Computed values

Rb3PaPo4 (Cmmm) was studied in r²SCAN+rVV10, where its number of electrons in occupied 4p states per Rb atom equals 6.0, its occupied Rb 4p band center relative to the valence band maximum equals -11.25 eV, its number of electrons in occupied 6d states per Pa atom equals 2.7, its occupied Pa 6d band center relative to the valence band maximum equals -2.67 eV, its number of electrons in occupied 5f states per Pa atom equals 1.7 and its occupied Pa 5f band center relative to the valence band maximum equals -0.91 eV.

Within DFT-r2SCAN, Ni₅AuAl₆ (Cmmm, orthorhombic) is found to have an imaginary part of the interband dielectric function at 3 eV of 9.8 and an imaginary part of the interband dielectric function at 5 eV of 8.9.

Within MS-PBEl, Ca₂Fe₂Ge₂N (C2/m, monoclinic) is found to have a calculated band-gap energy of 0.00 eV.

Within r²SCAN+rVV10, MnCr₄Te₈ (R3̄m, rhombohedral) is found to have a number of electrons in occupied 5p states per Te atom of 4.4 and a band center ε_5p − EF of occupied Te states of -2.65 eV.

Within r²SCAN+rVV10, C₁₂H₈N₂O₉P₂VZn₂ (P1̄, triclinic) is found to have an effective density of states for holes at room temperature of 1.3e+21 cm^-3, a splitting between the top valence band and the next same-spin band of 0.00 eV and an energy offset to the valence-band maximum of the other spin channel of 1.44 eV.

Within DFT-r2SCAN, Hf₂ZrPd₄As₄ (Pm, monoclinic) is found to have a mean atomic volume of 18.0 Å^3/atom.

amorphous Ge48Te29Se23 was studied in r²SCAN+rVV10 (remark: a learned potential made the glass), where its harmonic specific heat at 100 K equals 0.209 J g⁻¹ K⁻¹, its harmonic specific heat at 150 K equals 0.241 J g⁻¹ K⁻¹, its harmonic specific heat at 200 K equals 0.255 J g⁻¹ K⁻¹, its harmonic specific heat at 250 K equals 0.263 J g⁻¹ K⁻¹, its harmonic specific heat at room temperature equals 0.267 J g⁻¹ K⁻¹ and its harmonic specific heat at 400 K equals 0.271 J g⁻¹ K⁻¹.

Within DFT-r2SCAN, BaSrCu3AmO6 (P4mm) is found to have a calculated band-gap energy of 0.00 eV.

Ba₂Cu(BO₃)₂ (C2/m, monoclinic) was studied in r²SCAN+U, where its minimum boron–oxygen bond distance d_min equals 1.36 angstrom, its minimum copper–oxygen bond distance d_min equals 1.95 angstrom and its minimum barium–oxygen bond distance d_min equals 2.67 angstrom.

Within DFT-r2SCAN, TaVMn₂Ir₂Al₂ (P4̄m2, tetragonal) is found to have a mean atomic volume of 13.4 Å^3/atom.

SrGdAgTe₃ (Cmcm, orthorhombic) was studied in r²SCAN+rVV10, where its electron DOS effective mass equals 0.90 mₑ, its effective density of states for electrons at room temperature equals 2.2e+19 cm^-3, its spacing of the two lowest conduction bands in the spin channel of the CBM equals 0.10 eV, its hole eff. mass equals 0.63 mₑ, its hole density-of-states effective mass equals 0.94 mₑ and its effective density of states for holes at room temperature equals 2.3e+19 cm^-3.

Cs₂Co₂Cl₇ (C2/m, monoclinic) was studied in r²SCAN+U+rVV10, where its enthalpy of formation equals -1.34 eV atom⁻¹.

Within HSEsol, L12 CrPd3 (Pm-3m) (+6.75% shear strain between [110] and [001]) (remark: not the ground state; without LO-TO splitting) is found to have a highest optical phonon frequency at Γ of 250 cm-1.

The (010) surface of Sr3PdIrO6 (C2/c) (ending in Sr2O2 over Sr, from the bulk band edges) was studied in DFT-r2SCAN, where its CBM depth below vacuum equals 2.28 eV.

As measured, GaN (F-43m) has a band gap of 3.28 eV. Within DD-r²SCANH with spin-orbit coupling, zinc-blende GaN (F-43m) is found to have a calculated band-gap energy of 3.43 eV.

Within r²SCAN+rVV10, BaAu2InSe4 (I222) is found to have an average atomic basin volume of barium from Bader analysis of 26.4 Å^3, an average atomic basin volume of gold from Bader analysis of 24.6 Å^3, an average atomic basin volume of indium from Bader analysis of 19.1 Å^3 and an average atomic basin volume of selenium from Bader analysis of 29.9 Å^3.

Interstitial C (Cᵢ) diffusion in rhombohedral yttrium oxide fluoride (R3̄m, rhombohedral) (2- charge state) was studied in DFT-r2SCAN (remark: At the highest saddle the closed shell isn't the lowest electronic state), where its ΔEm for migration in the (0 0 1) plane equals 2.53 eV and its three-dimensional diffusion barrier (upper limit) equals 3.02 eV.

Ca₃AlAs₃ (Pnma, orthorhombic) was studied in TASK, where its calculated band-gap energy equals 1.65 eV.

ordered In₀.₅Al₀.₅Sb (R3m, rhombohedral) ((0001) in-plane biaxial strain of -2%) was studied in PET-OMAD-S (machine-learned potential) (remark: without LO-TO splitting), where its highest optical phonon frequency at Γ equals 309 cm-1.

TiRhPd2 (P4/mmm) was studied in DFT-r2SCAN, where its electric field gradient Vzz at Ti equals 0.65 ×10²¹ V/m², its asymmetry parameter of the electric field gradient at Ti equals 0.00, its Ti quadrupolar coupling magnitude equals 3.91 MHz, its highest-frequency Ti NQR line equals 0.837 MHz, its electric field gradient Vzz at Rh equals -4.77 ×10²¹ V/m² and its asymmetry parameter of the electric field gradient at Rh equals 0.00.

Within DFT-HSE06, Sr8Rh3TiO16 (I-42m) is found to have a calculated band-gap energy of 1.12 eV.

Within r²SCAN+rVV10, a-Hf₀.₄₈Y₀.₂₅La₀.₁₈Al₀.₀₉O₁.₇₄ (remark: a learned potential made the glass) is found to have a harmonic specific heat at 100 K of 0.141 J g⁻¹ K⁻¹, a harmonic specific heat at 150 K of 0.209 J g⁻¹ K⁻¹, a harmonic specific heat at 200 K of 0.261 J g⁻¹ K⁻¹, a harmonic specific heat at 250 K of 0.298 J g⁻¹ K⁻¹, a harmonic specific heat at room temperature of 0.325 J g⁻¹ K⁻¹ and a harmonic specific heat at 400 K of 0.359 J g⁻¹ K⁻¹.

Ca2TiO4 (I4/mmm) was studied in DFT-r2SCAN, where its ρ_calc equals 3.51 g/cm^3, its signed distance to the hull of all other phases (positive above) equals 732 meV atom⁻¹, its cohesive energy equals 5.54 eV atom⁻¹ and its DOS(EF) equals 0.40 per eV per atom.

Within r²SCAN with HSE06 band edges, a Co atom occupying a Ca lattice site (Co_Ca) in scheelite-type calcium selenate (remark: further charges may be stable) is found to have a trap level Et − Ev (2-/3-) of 5.54 eV.